| Crystal | Space group | Case | Theory | Calculated band gap [eV] | measured |
|---|---|---|---|---|---|
| ordered In<sub>0.5</sub>Ga<sub>0.5</sub>Sb | Cm, monoclinic | - | PBEsol | 0.0 | In0.5Ga0.5Sb (alloy, F-43m): band gap = 0.34 eV |
| Ba<sub>6</sub>N<sub>3</sub>Br<sub>2</sub>Cl | P-3m1, trigonal | - | r2SCAN+rVV10 | 1.2 | - |
| MoP<sub>2</sub>O<sub>8</sub> | P2<sub>1</sub>2<sub>1</sub>2, orthorhombic | - | HSE06 | 5.2 | - |
| Cu2S5Sr2U | C2/m | - | HSE06 | 1.7 | - |
| LiMo<sub>2</sub>O<sub>5</sub>(AsO<sub>4</sub>) | Pmmn, orthorhombic | - | r2SCAN | 3.1 | - |
| lime (CaO) | - | +4.5% shear strain between [110] and [001] | DD-RSH-CAM | 6.9 | unstrained CaO (Fm-3m): band gap = 6.9 eV (direct, from optical data) |
| AgUO<sub>2</sub>(BO<sub>3</sub>) | Pbcm, orthorhombic | - | HSE06 | 3.2 | - |
| rubidium strontium bismuth oxide (RbSr<sub>2</sub>BiO<sub>5</sub>) | Immm, orthorhombic | (1 0 0) face, 4.2 Å film | r2SCAN+D3(BJ) | 1.8 | - |
| Cs<sub>2</sub>Se<sub>2</sub>Br | C2/m, monoclinic | - | HSE06 | 0.0 | - |
| Ga2BP3 | Imm2 | - | rMS-RPBEl | 1.1 | - |
| manganese nickel phosphide (MnNiP) | P4/nmm, tetragonal | - | PBEsol+DMFT | 0.0 | - |
| silver antimonide (AgSb<sub>3</sub>) | R-3m, rhombohedral | (11-20) face, 12.6 Å film | HSE06 | 0.0 | - |
| NaNbO3 | P2/c | - | HSE06 | 5.3 | NaNbO3 (orthorhombic perovskite, Pbcm): band gap = 3.45 eV |
| ordered TiTa<sub>0.5</sub>Nb<sub>0.5</sub> | Pmm2, orthorhombic | 1 + 1 superlattice | HSE06 | 0.0 | - |
| CsRb2AgF4 | Cmcm | - | HSE06 | 4.7 | - |
| Hg3AsS4Cl | P63mc | - | HSEsol | 2.3 | optical gap = 2.41 eV (taken as an indirect gap, at room temperature, from a Tauc plot of absorption, on a single crystal) |
| Rh<sub>3</sub>IrAl<sub>4</sub> intermetallic | P4/mmm, tetragonal | - | BEEF-vdW | 0.0 | - |
| La<sub>6</sub>GePb<sub>2</sub> | Amm2, orthorhombic | on the lattice of La6GeSb2 | r2SCAN | 0.0 | - |
| α-cristobalite BeF2 | P41212 | (001) surface, 5.0 Å film | HSE12 | 9.8 | - |
| NbRu2Al3 | P4/mmm | +3.38% shear strain between [001] and [100] | HSE06 | 0.0 | - |
| ordered InP<sub>0.2</sub>As<sub>0.6</sub>Sb<sub>0.2</sub>(0 1 0) slab | Imm2, orthorhombic | 8.7 Å film | LDA | 0.6 | - |
| lead hafnium oxide (PbHfO<sub>4</sub>) | P2<sub>1</sub>2<sub>1</sub>2, orthorhombic | - | HSE06 | 2.7 | - |
| nickel silver telluride (NiAgTe) | F-43m, cubic | on the lattice of NiCuTe | r2SCAN | 0.0 | - |
| cadmium arsenide (CdAs<sub>2</sub>) | I4<sub>1</sub>22, tetragonal | - | GW (G₀W₀@r2SCAN) | 0.8 | band gap = 1.0 eV (298 K) |
| sodium scandium telluride (NaScTe<sub>2</sub>) | P6<sub>3</sub>/mmc, hexagonal | - | BEEF-vdW | 0.7 | NaScTe2 (R-3m): band gap = 1.2 eV (powder, optical absorption) |
| indium molybdenum oxide (In<sub>2</sub>MoO<sub>6</sub>) | P4<sub>2</sub>/mnm, tetragonal | - | HSE06 | 2.3 | - |
| cobalt aluminum silicide (CoAlSi) | P2<sub>1</sub>/m, monoclinic | - | HSE06 | 0.0 | - |
| NiCoPd2Te6 | R3 | - | HSE06 | 0.0 | - |
| GeBiSe<sub>3</sub> | R-3, rhombohedral | - | GW (G₀W₀@HSE06) | 1.3 | - |
| titanium molybdenum germanide (Ti<sub>2</sub>MoGe<sub>6</sub>) | C222, orthorhombic | +1% biaxial strain in the (001) plane, other dimensions held | HSE06 | 0.0 | - |
| CaCoCH | P4/nmm, tetragonal | - | HSE06 | 0.0 | - |
| Fr2I6U | Fm-3m | - | HSE06 | 2.6 | - |